First-principles data

Formula, Symmetry, Case, Method, Remark, Result, measured
Sr2Cu2Zn3, C2/m, -, r2SCAN meta-GGA, "metallic, and in good metals electrons carry most of the heat", ratio of bulk modulus to shear modulus 2.20; longitudinal sound velocity 3.87 km/s; transverse sound velocity 2.06 km/s; v_m 2.30 km/s; T_D 248 K; glass limit of κ_lat 0.58 W/(m·K), -
Sc3Cu2, P4/mbm, -, r2SCAN meta-GGA, -, ε_2 at 3 eV excluding the intraband (Drude) term 7.7; ε_2 at 5 eV excluding the intraband (Drude) term 5.1, -
Ga27As26N, P1, "arsenic-on-gallium antisite defect, 1a site (0.26, 0.52, 0.93), most favorable growth conditions for the defect", r2SCAN with HSE06 band edges, further charges may be stable, E_form at the VBM (q = +2) 1.66 eV; E_form at the VBM (q = +1) 2.10 eV; E_form at the VBM (q = 0) 2.93 eV, -
Y3PtGa3, C2/m, -, r2SCAN meta-GGA, -, Y 4d PDOS at E_F (states/eV/Y atom) 0.64; Pt 5d PDOS at E_F (states/eV/Pt atom) 0.21; Ga 4s PDOS at E_F (states/eV/Ga atom) 0.016; Ga 4p PDOS at E_F (states/eV/Ga atom) 0.30, -
Cs4BaP6O18, P31c, -, r2SCAN meta-GGA, -, m*_DOS (electrons) 0.51 mₑ; CB effective density of states at 300 K 9e+18 cm⁻³; energy separation between the two lowest conduction bands 1.16 eV; hole eff. mass 30 mₑ; DOS effective mass m*_DOS (holes) 16 mₑ; effective valence band density of states (300 K) 1.6e+21 cm⁻³, -
Bi2TiO5, Cmc21, -, "PBE0, of the electrons alone, at long wavelengths", -, birefringence 0.022; refractive index n 2.146, -
Ba2Y2CuPtO8, Pnma, -, r2SCAN+U, -, principal component of the electric field gradient at the copper site -17.4 ×10²¹ V/m²; η_Q(Cu) 0.03; magnitude of C_Q(Cu) 92.8 MHz; highest NQR transition frequency for Cu 46.4 MHz, -
YTc2, P63/mmc, -, r2SCAN meta-GGA, -, Re ε_r at 633 nm wavelength -8.3; imaginary permittivity ε″ at 633 nm 29, -
PbHgZnTe3, I4mm, at 1 GPa, DFT (PBEsol), -, volume 27.2 Å3/atom, -
ZrS2O6, P-3m1, constrained to the ZrSe2O6 lattice, rev-vdW-DF2, -, Voigt–Reuss–Hill shear modulus 21.66 GPa; polycrystalline Young's modulus (Hill) 50.07 GPa; elastic stiffness c11 140.7 GPa; elastic stiffness c12 31.47 GPa; elastic stiffness c13 2.54 GPa, -
Hf3Zr3AlBi2, P-62m, -, r2SCAN meta-GGA, -, Re ε_r at 633 nm wavelength 4.6; imaginary permittivity ε″ at 633 nm 25, -
L10 TiRh, -, -, r2SCAN+D4, -, longitudinal sound speed 5.73 km/s; shear wave velocity 2.50 km/s; T_D 344 K, TiRh (phase not stated): Debye temperature 383 K (calorimetric)
Li2Cu2PoO6, C2/m, -, HSE06 hybrid DFT, -, calculated energy band gap 2.25 eV, -
SrPdBi2, P4/nmm, -, r2SCAN+rVV10, -, ρλ along the worst axis 66.0 ×10⁻¹⁶ Ω m², -
Co2GeO3, P-1, evaluated at temperature T = 600 K, r2SCAN+U, -, ω at 50% κ_ph accumulation (100 nm grains) 59 cm^-1; ω at 90% κ_ph accumulation (100 nm grains) 195 cm^-1, -
SrVMoO6, P1, -, r2SCAN+U, -, vanadium site moment 0.73 Bohr magnetons, -
ordered Mg0.875Hg0.125O, Cmmm, -, EV93, -, mean high-frequency relative permittivity 3.765; directionally averaged long-wavelength refractive index 1.940, -
Y3PdSi3, Imm2, -, r2SCAN meta-GGA, -, enthalpy of formation -0.90 eV/atom, -
Na2PtH6, Fm-3m, -, r2SCAN meta-GGA, -, average vibrational frequency of the sodium atoms 149 cm^-1; average vibrational frequency of the platinum atoms 101 cm^-1; average vibrational frequency of the hydrogen atoms 1153 cm^-1, -
Bi6SeO12, R-3, native oxygen interstitial, r2SCAN with HSE06 band edges, -, zero-phonon line for electron capture in charge state 0 1.89 eV; lattice relaxation energy for electron capture by the 0 charge state 0.83 eV; average phonon energy ⟨ħω⟩ for electron trapping at a defect of charge 0 57 meV; lower-bound estimate of the Huang–Rhys parameter S for electron trapping in charge state 0 14.6; luminescence peak if a centre of charge 0 captures an electron radiatively 1.06 eV, -
SrMgAgSn2, I-4m2, -, r2SCAN meta-GGA, -, volume 26.6 Å3/atom, -
Mn3Ge, Pm-3n, -, r2SCAN meta-GGA, -, enthalpy of formation -0.08 eV/atom, -
W2MoSe2S4, P-6m2, -, r2SCAN+rVV10 with HSE06 band edges, only lower bounds, Fermi-level limit for hole doping measured upward from the top of the valence band -2.16 eV; n-type pinning energy below the conduction band minimum -1.19 eV, -
GexV1−xS (x = 0.625), Pnma, disordered solid solution, r2SCAN+rVV10, -, enthalpy of formation -0.52 eV/atom, -
ScZr2In, P4/mmm, -, r2SCAN meta-GGA, -, magnitude of C_Q(Zr) 4.00 MHz; highest NQR transition frequency for Zr 1.09 MHz; principal component of the electric field gradient at the indium site -1.97 ×10²¹ V/m²; η_Q(In) 0.00; magnitude of C_Q(In) 36.7 MHz; highest NQR transition frequency for In 6.12 MHz, -
Li4BaBi2, R-3m, "(10-10) surface, 7.0 Å film", HSE12, doubtful: it includes the strain energy of another functional's geometry, specific surface energy 0.70 J/m2, -
InNbO3, R-3, -, HSE06 hybrid DFT, without LO-TO splitting, highest-frequency Γ mode without LO–TO splitting 784 cm^-1, -
Hf2SnC MAX phase, P63/mmc, -, r2SCAN meta-GGA, -, occupied C 2p band center relative to the Fermi level -3.96 eV, -
HfCo2B2, I4/mmm, -, r2SCAN meta-GGA, without LO-TO splitting, highest-frequency Γ mode without LO–TO splitting 585 cm^-1, -
half-Heusler YPdSb, F-43m, "(111) surface, ending in Sb over Pd, from the bulk band edges", r2SCAN meta-GGA, -, surface electron affinity χ 4.72 eV, -
NO2, P-1, P = 8 GPa, rVV10, -, volume 10.0 Å3/atom, "NO2 (P21/c) at ambient pressure: volume 13.54 Å³/atom (228 K, diffraction)"
Bi8Se3, R-3m, -, r2SCAN+rVV10, -, solar absorptance at zero transmittance 42 %; daylight transmittance of a 10 nm film 11 %; hyperbolic bandwidth 0.00 eV; interband ε_2 averaged over 800–2500 nm 29, -